First-principles data

Crystal; Symmetry; Theory; Atomic volume [Å³/atom]; experimental value
In; I4/mmm; r2SCAN meta-GGA; 26.2; volume 25.49 Å³/atom (diffraction)
CuMgSi; No. 12; r2SCAN meta-GGA; 15.3; -